{"compound": "Tl₃TaO₄", "space_group": "Pmn2₁, no. 31", "method": "HSE06", "volume [Å³/atom]": 24.9}
{"compound": "LaZnNS", "space_group": "R3m, no. 160", "method": "HSE06", "volume [Å³/atom]": 19.8}
{"compound": "zinc-blende AlAs", "space_group": "F-43m", "system": "+1% uniaxial strain along [111]", "method": "PET-OMat-S (machine-learned potential)", "volume [Å³/atom]": 23.7, "experimental value": "unstrained AlAs (F-43m): volume = 22.67 Å³/atom (diffraction)"}
{"compound": "PbFCl-type CaFCl", "system": "+1.5% biaxial strain in the (001) plane", "method": "PET-OMat-S (machine-learned potential)", "volume [Å³/atom]": 17.8, "experimental value": "unstrained CaFCl (P4/nmm): volume = 17.23 Å³/atom (diffraction)"}
{"compound": "Zn2SiS4", "space_group": "P-42m", "method": "r2SCANh", "volume [Å³/atom]": 20.2}
{"compound": "fcc Ca", "space_group": "Fm-3m", "system": "at 0.5 GPa", "method": "PET-MAD-S 1.6 (machine-learned potential)", "volume [Å³/atom]": 42.0, "experimental value": "Ca (Fm-3m) at ambient pressure: volume = 43.93 Å³/atom (298 K, diffraction)"}
{"compound": "Cd₂STe", "space_group": "P4̄m2, no. 115", "method": "PBE+U", "volume [Å³/atom]": 31.0}
{"compound": "PdTa₂S₆", "space_group": "C2/m, no. 12", "method": "r2SCAN", "volume [Å³/atom]": 20.6, "experimental value": "volume = 19.25 Å³/atom (diffraction)"}
{"compound": "CsNaCl₂", "space_group": "P4/mmm, no. 123", "method": "PBEsol", "volume [Å³/atom]": 34.2}
{"compound": "In₄GaAlN₆", "space_group": "Cm, no. 8", "system": "+1% uniaxial strain along [001]", "method": "PBEsol", "volume [Å³/atom]": 13.9}
{"compound": "Ti₂SbP", "space_group": "P6₃/mmc, no. 194", "method": "r2SCAN", "volume [Å³/atom]": 18.0}
{"compound": "thallium(I) hexafluorosilicate", "space_group": "Fm3̄m, no. 225", "method": "r2SCAN0", "volume [Å³/atom]": 16.8}
{"compound": "NbP", "space_group": "P-6m2", "method": "r2SCAN", "volume [Å³/atom]": 16.0}
{"compound": "high-temperature monoclinic bismuth(III) phosphate", "method": "r2SCAN", "volume [Å³/atom]": 13.6, "experimental value": "volume = 13.44 Å³/atom (diffraction)"}
{"compound": "rock-salt strontium sulphide", "space_group": "Fm3̄m, no. 225", "system": "at 4 GPa", "method": "LDA", "volume [Å³/atom]": 24.5, "experimental value": "SrS (Fm-3m) at ambient pressure: volume = 27.26 Å³/atom (diffraction)"}
{"compound": "AuGaO₂", "space_group": "P6₃/mmc, no. 194", "method": "PBEsol", "volume [Å³/atom]": 12.0}